Task: estimate the r2SCAN+U result for MgNiP2O7 (C2).
Answer: net moment 0.00 μB/atom

Task: estimate the r2SCAN+rVV10 result for HgGeBr2 (R3m).
Answer: volume 30.7 Å³/atom

Task: estimate the MACE-MPA-0 (machine-learned potential) result for Mg2Cd2HgS5 (Cm) (remark: without LO-TO splitting).
Answer: top optical phonon 335 cm-1

When K4HgP2 (R-3m) is measured, the volume is 35.78 Å³/atom (diffraction).
Task: estimate the PET-OMAD-S (machine-learned potential) result for K4HgP2 (R-3m).
Answer: volume 34.7 Å³/atom

Task: estimate the r2SCAN+rVV10 result for a-Ge-Te-Sb-Se (30 at.% Te, 20 at.% Sb and 6 at.% Se, balance Ge) (remark: a learned potential made the glass; this method failed its lab check; its conductivities tend to be low).
Answer: Allen-Feldman thermal conductivity (100 K) 0.160 W/(m K), Allen-Feldman thermal conductivity (150 K) 0.168 W/(m K), Allen-Feldman thermal conductivity (200 K) 0.171 W/(m K), Allen-Feldman thermal conductivity (250 K) 0.172 W/(m K), Allen-Feldman thermal conductivity (400 K) 0.174 W/(m K) and Allen-Feldman thermal conductivity (500 K) 0.175 W/(m K)

Task: estimate the r2SCAN+U+rVV10 result for Fe7Sb10O18Cl8 (P-1).
Answer: shear modulus 14.8 GPa, Young's modulus 38.8 GPa, Poisson ratio 0.31, density 4.77 g/cm³, hydrostatic bulk modulus 30.7 GPa and universal anisotropy index 6.2

Q: What does HSE06 give for CoSb2-type IrN2 (-2.4% biaxial strain in the (010) plane)?
A: The calculated smallest direct gap is 2.031 eV, the energy relative to the unstrained cell is 35.23 meV/atom and the mean in-plane stress, positive in tension is -27.49 GPa.

Q: What does r²SCAN give for ordered Hf0.5Ti1.5Cu (P4mm)?
A: The mean Bader charge (Hf) is 0.25 e and the mean Bader charge (Cu) is -1.22 e.

Task: estimate the r²SCAN result for Ti3WGa2 (P4/mmm).
Answer: interband ε2 (0.5 eV) 24, interband ε2 (0.75 eV) 37, interband ε2 (1 eV) 31, interband ε2 (1.25 eV) 28, interband ε2 (1.5 eV) 31 and interband ε2 (2 eV) 27

Q: What does r2SCAN and r2SCAN+rVV10 give for ZnCl2 (I-42d) (remark: signs depend on the cell's orientation)?
A: The electrons' part of the Pockels coefficient (r63) is -0.79 pm/V and the electrons' part of the Pockels coefficient (r41) is -0.76 pm/V.

Q: What does r2SCAN+rVV10 give for the (112) surface of D022-ScAl3?
A: The surface energy is 1.35 J/m2.

Task: estimate the WC result for Cu2CdHfS2Se2 (Fmm2) (remark: doubtful: it includes the strain energy of another functional's geometry).
Answer: energy of formation -0.65 eV/atom